DFT results

Calculations on FrKAgAuTe$_{2}$ [P3m1] (1/1 superlattice) with HSEsol yield a calculated band-gap energy of 0.3 eV.
Calculations on AuCuCoSn [P3m1] with HSE yield a calculated band-gap energy of 0.0 eV.
Calculations on cubic BSb with HSEsol yield a calculated band-gap energy of 1.2 eV.
Calculations on Na$_{3}$BP$_{2}$ [P2$_{1}$/c] with r²SCAN yield a calculated band-gap energy of 2.3 eV.
Calculations on orthorhombic PbHfO$_{3}$ [Pbam] with r2SCAN+rVV10 yield a calculated band-gap energy of 3.1 eV. Measurements on it find a band gap of 3.4 eV (perovskite, optical measurement).
Calculations on BaZrO$_{3}$ [R$\bar{3}$c] with HSE yield a calculated band-gap energy of 4.7 eV. When BaZrO3 (cubic perovskite, Pm-3m) is measured, the band gap is 5.3 eV.
With GGA-PBEsol, we obtain for RuNi$_{3}$Al$_{4}$ [Im$\bar{3}$m] a calculated band-gap energy of 0.0 eV.
Calculations on Ca$_{2}$Sc$_{2}$CBi$_{2}$ [I4/mmm] with HSE yield a calculated band-gap energy of 0.0 eV.